DFT results

## orthorhombic strontium silver phosphide Sr2AgP [Cmcm, no. 63]
r2SCAN+rVV10 results
volume: 31.9 Å³/atom

## ZrSi2 [Cmcm]
rev-vdW-DF2 results
volume: 16.9 Å³/atom
experiment: volume 16.71 Å³/atom (diffraction)

## rhombohedral elemental tin [R-3m, no. 166]
HSE06 results
volume: 27.0 Å³/atom
experiment: Sn (I41/amd): volume 27.06 Å³/atom (298 K, diffraction)

## hexagonal S1 Se1 Ti1 [P63mc, no. 186]
LDA results
volume: 19.1 Å³/atom